Computed values

formula, space group, case, measured, method, result
CaPt3P, No. 129, "wavelength: 800, thickness: 10", -, GGA-PBEsol, smallest principal plasma frequency ħω_p 3.29 eV; reflectivity at 800 nm 59 %; plasmonic quality factor −ε1/ε2 at 800 nm 0.00; lightness L* 81; a* value -1; colour coordinate b* 1
MgSc2Se4 spinel, -, -, "band gap 2.3 eV (powder, optical absorption)", HSE, theoretical min. direct gap 2.03 eV; density ρ 4.10 g cm⁻³; energy relative to competing phases -8 meV atom⁻¹
MgAu2O4, No. 80, spin-unpolarized, -, r²SCAN, theoretical energy gap 1.86 eV
HfNiSn half-Heusler, -, +3.6% isotropic strain within the (001) plane, -, revPBE, strain energy per atom 39.03 meV atom⁻¹; mean in-plane stress σ∥ (positive = tensile) 8.138 GPa